Q: What does DFT (r2SCAN) give for Nb2Mn3Si [P63/mmc]?
A: The shear modulus is 113 GPa, the Young's modulus is 279 GPa, the Poisson ratio is 0.24, the density is 7.67 g/cm³, the hydrostatic bulk modulus is 180 GPa and the universal anisotropy index is 0.03.

Task: estimate the r²SCAN+U result for NiCrO2 [P2_1/m].
Answer: shear modulus 65 GPa and Young's modulus 173 GPa

Q: What does DFT (LDA) give for IrTe2 [P2/m]?
A: The shear modulus is 49 GPa and the Young's modulus is 124 GPa.

Task: estimate the DFT (r2SCAN) result for VO2F [P1].
Answer: shear modulus 41 GPa and Young's modulus 85 GPa

Task: estimate the r²SCAN+rVV10 result for Cs2Zr(BO3)2 [R-3m].
Answer: shear modulus 38.1 GPa, Young's modulus 94.2 GPa, Poisson ratio 0.24, density 4.67 g/cm³, hydrostatic bulk modulus 37.5 GPa and universal anisotropy index 4.2

Task: estimate the DFT (r2SCAN) result for BaSeO3 [R3m].
Answer: shear modulus 22 GPa and Young's modulus 54 GPa

Q: What does DFT (r2SCAN) give for Na2BeF4 [Ama2]?
A: The shear modulus is 23 GPa and the Young's modulus is 59 GPa.

Q: What does DFT (r2SCAN) give for Sc4Mg3Zr [P4/mmm]?
A: The shear modulus is 31.0 GPa, the Young's modulus is 78.4 GPa, the Poisson ratio is 0.26, the density is 3.02 g/cm³, the hydrostatic bulk modulus is 55.1 GPa and the universal anisotropy index is 3.3.

Q: What does DFT (r2SCAN) give for Mg4Hf3Zr9C3N13 [R3m]?
A: The shear modulus is 183 GPa and the Young's modulus is 437 GPa.

Task: estimate the DFT (r2SCAN) result for AgPd5Se8 [F-43m].
Answer: shear modulus 16.3 GPa, Young's modulus 46.0 GPa, Poisson ratio 0.41, density 7.00 g/cm³, hydrostatic bulk modulus 86.3 GPa and universal anisotropy index 0.66

Q: What does DFT (r2SCAN) give for Mn4CoNi3Ge4 [Pm]?
A: The shear modulus is 54 GPa and the Young's modulus is 141 GPa.

Q: What does DFT (r2SCAN) give for Co5Ru11 [P4/mmm]?
A: The shear modulus is 165 GPa and the Young's modulus is 413 GPa.

Q: What does DFT (r2SCAN) give for Zn(IO3)2 [P21]?
A: The shear modulus is 19.8 GPa, the Young's modulus is 50.3 GPa, the Poisson ratio is 0.27, the density is 5.15 g/cm³, the hydrostatic bulk modulus is 28.1 GPa and the universal anisotropy index is 2.2.
When it is measured, the bulk modulus is 21.6 GPa (powder, high-pressure X-ray diffraction). When Zn(IO3)2 (phase not stated) is measured, the density is 5.063 g/cm³ (278 K).

Task: estimate the DFT (r2SCAN) result for Mn4As6S3 [R3m].
Answer: shear modulus 27.1 GPa, Young's modulus 68.8 GPa, Poisson ratio 0.27, density 4.98 g/cm³, hydrostatic bulk modulus 49.8 GPa and universal anisotropy index 0.29

Task: estimate the DFT (r2SCAN) result for CsCl-type MnRh.
Answer: shear modulus 64.3 GPa, Young's modulus 172 GPa, Poisson ratio 0.34, density 9.38 g/cm³, hydrostatic bulk modulus 174 GPa and universal anisotropy index 2.9

Task: estimate the DFT (r2SCAN) result for NiPtAs4 [P2_1/c].
Answer: shear modulus 87.4 GPa, Young's modulus 216 GPa, Poisson ratio 0.24, density 9.00 g/cm³, hydrostatic bulk modulus 136 GPa and universal anisotropy index 0.44